- intermetallic TiNi (space group Fd-3m): a learned potential, at 300 K with vibrations, on a structure that the potential relaxed and DFT didn't MLIP atomic volume at 300 K with phonon contributions 13.77 A^3/atom; vs experimental value: TiNi (P21/m): volume = 13.68 Å³/atom (diffraction)